R-3m YOF(0001) on Fm-3m Pt(100); r2SCAN+rVV10 (remark: an idealized interface; this method failed its lab check); relaxed-ion A/C of the interface: 0.8 m²/F; excess equivalent oxide thickness Δteq with ions relaxed in the field: 0.3 Å
RbSc2Br7 (Cmmm, No. 65); DD-PBE0; calculated direct band gap: 3.709 eV
Cr6AlSi (P4/mmm); PBEsol (remark: doubtful; without LO-TO splitting); top zone-centre optical mode: 423 cm^-1
YAgSe2 (P-42_1m, No. 113); TASK; electron band mass: 0.41 m_0
Cu4O3 (I4_1/amd, No. 141); PBEsol+U (remark: without LO-TO splitting); top zone-centre optical mode: 656 cm^-1; vs lab value: Cu4O3 (I41/amd): highest zone-centre phonon 651 cm⁻¹ (film, micro-Raman)
RhVO4 (Cc); r2SCAN+U; magnetic moment per atom: 0.00 μB per atom
Zr3Rh (P4/mmm, No. 123); r²SCAN; Zr 4d orbital occupancy per atom: 3.0; DOS-weighted average of E − EF over occupied Zr 4d states: -1.64 eV; Rh 4d orbital occupancy per atom: 8.3; DOS-weighted average of E − EF over occupied Rh 4d states: -3.00 eV
Ni7PdGa16S32 (001) (C2/m, No. 12); r2SCAN+rVV10; surface ionization potential (IP): 4.65 eV
C12H13N3 (P-1); r2SCAN+rVV10; energy above the convex hull: 190 meV atom⁻¹; cohesive energy per atom: 4.91 eV/atom; mass density: 1.33 g/cc
CaIrF5 (C2/c, No. 15); r²SCAN; E_form: -2.66 eV/atom
CuC2NH2Br (P-1), (11-1) surface, ending in Cu over NH; r2SCAN+rVV10; surface energy σ: 0.17 J m-2
LiBaAuSe2 (Cmme); r2SCAN+rVV10; unsigned quadrupole coupling constant (QCC) of Ba: 8.19 MHz; highest NQR transition frequency for Ba: 4.35 MHz; zz component of the Se electric-field-gradient tensor in its principal axis system: 19.0 ×10²¹ V/m²; quadrupole asymmetry parameter for selenium: 0.16